Calculated properties

We ran DFT (PBEsol) on hexagonal Fe₃U₂Si [P6₃/mmc, #194] and found that its V/N is 13.6 Å^3/atom.

When hexagonal Ba₃SbBO₃ [P6₃/mmc, #194] is calculated with r2SCAN+rVV10, the V/N is 24.4 Å^3/atom.

We ran r2SCAN+rVV10 on cubic Ac₃NaS₄ [Pm3̄m, #221] and found that its V/N is 27.4 Å^3/atom.

We ran r2SCAN+SOC on Hf4Ga3Al [Pmm2] and found that its V/N is 18.6 Å^3/atom.

When monoclinic ordered Na₁.₅Li₀.₅ZrSe₃ [C2/m, #12] is calculated with DFT (PBEsol), the V/N is 22.6 Å^3/atom.

We ran PET-MAD-S 1.6 (machine-learned potential) on B4AlSb3As2 [Imm2] (+2.25% uniaxial strain along [001]) and found that its V/N is 18.2 Å^3/atom.

When monoclinic Pu₂CaKBr₈ [P2/m, #10] is calculated with r2SCAN+U, the V/N is 36.6 Å^3/atom.

When rhombohedral V₂Hf₂C₃ [R3̄m, #166] is calculated with DFT (r2SCAN), the V/N is 11.9 Å^3/atom.

When rhombohedral AuCu₃S₂ [R32, #155] (under uniaxial strain of +3% in the [0001] direction) is calculated with SevenNet-l3i5 (machine-learned potential), the V/N is 20.0 Å^3/atom.

We ran r2SCAN+rVV10 on tetragonal La₂SbSe [P4/mmm, #123] and found that its V/N is 31.6 Å^3/atom.

When Mg6Au3Sn [P4/mmm] is calculated with DFT (PBEsol), the V/N is 19.3 Å^3/atom.

When cubic Ru₃Mo [Pm3̄m, #221] is calculated with SevenNet-0 (machine-learned potential), the V/N is 14.5 Å^3/atom.

We ran DFT (r2SCAN) on AlGe3MoN5 [P1] and found that its V/N is 12.5 Å^3/atom.

When tetragonal PdV₈ [I4/mmm, #139] (P = 3 GPa) is calculated with DFT (PBEsol), the V/N is 12.9 Å^3/atom.

When rhombohedral K₃TeO₃F₃ [R3, #146] ((0001) biaxial strain, ε = -3%) is calculated with hybrid DFT (HSE06), the V/N is 17.1 Å^3/atom.

We ran r2SCAN+rVV10 on C10H14N3O8P [P-1] and found that its V/N is 9.3 Å^3/atom. Experiment gives it a volume of 10.29 Å³/atom (298 K, diffraction).